Computed values

TiNi9Ga2 [P4/mmm] by r²SCAN with spin–orbit coupling -> spin magnetisation 0.14 T
Zn4(P2S6)3 [No. 12] by r²SCAN+rVV10 shifted to the HSE06 gap -> long-wavelength refractive index 2.29, electronic part of the relative permittivity (ε_el) 5.24, index of refraction at 589 nm 2.39, birefringence Δn at long wavelengths 0.163, optical anisotropy Δn (589 nm) 0.199, Abbe number 17
Fe-Ni-Cu compound FeNi5Cu2 [No. 139] by DFT-r2SCAN -> net magnetic moment μ 0.78 Bohr magnetons per atom
TiReCo4 [F-43m] by DFT-r2SCAN -> near-Fermi-level density of states (DOS, window half-width ≈ 0.2 eV) 0.989 states/eV per atom, largest on-site spin moment 1.733 μ_B
Pm-3m BaZrO3(100) on Ima2 Sr2In2O5(100) by r²SCAN+rVV10 with HSE06 band edges -> barrier height for holes going from BaZrO3 to Sr2In2O5 -2.79 eV, barrier height for electrons going from Sr2In2O5 to BaZrO3 -0.41 eV
PdTe2 (palladium telluride) [No. 12] by DFT-HSE06 -> calculated E_g 0.00 eV; vs observed: PdTe2 (C6, P-3m1): band gap 0 eV (a metal, no gap)
Ba2Y(CO3)2F3 [Pbcn] by DFT-r2SCAN -> average second-order on-site IFC of Ba atoms 107 N/m, average second-order on-site IFC of Y atoms 237 N/m, average second-order on-site IFC of C atoms 901 N/m, average second-order on-site IFC of O atoms 391 N/m, average second-order on-site IFC of F atoms 74 N/m
IrV2O6 (iridium vanadium oxide) [No. 65] by DFT-r2SCAN -> volume per atom 10.1 Å^3/atom
Ca-La-Pt-Sn compound CaLaPt4Sn2 [No. 187] by DFT-r2SCAN -> E_form -0.92 eV/atom
AgMg2InSe4 (silver magnesium indium selenide) [No. 121] by r²SCAN+rVV10 -> E_form -0.97 eV/atom
NaCl-type ScP by TM -> volume per atom 18.5 Å^3/atom; vs observed: volume 18.74 Å³/atom (diffraction)
Co-Pt-In compound CoPt6In [No. 123] by BEEF-vdW (remark: not the ground state) -> E_form -0.19 eV/atom
HfZr2TaN4 [P2/m] by DFT-r2SCAN -> occupation n_2p per N atom 4.1, barycentre of the filled part of the N 2p band referenced to the Fermi energy -5.91 eV
Heusler Cu2HfAl (110) surface [No. 225] by DFT-r2SCAN (remark: on (110), next to Cu and Hf) -> r²SCAN barrier height ΔE‡ for dissociating adsorbed N2 0.78 eV, transition-state (TS) energy for N2 splitting at the r2SCAN level -0.612 eV
SrCu2O2 (strontium copper oxide) [No. 141], uniaxially strained by -2% along [001] by DFT-r2SCAN -> a 5.517 angstrom, length of lattice vector c 9.646 angstrom, ρ_calc 5.582 g/cm³, mean distance to the closest neighbouring atom 1.948 angstrom, minimum first-shell coordination distance d_min of Cu 1.832 angstrom, distance from copper to the furthest atom in its first coordination sphere 1.832 angstrom; vs observed: unstrained SrCu2O2 (I41/amd): a = 5.48 Å (single crystal, X-ray diffraction), density 5.54 g/cm³ (single crystal, X-ray density, X-ray diffraction)
AgCuGa2O4 [P-6m2] by PBEsol, with HSE06's band energies -> n-type weighted mobility 67 cm²/(V s), electron mobility along the c axis of a tetragonal, trigonal or hexagonal crystal 260 cm²/(V s)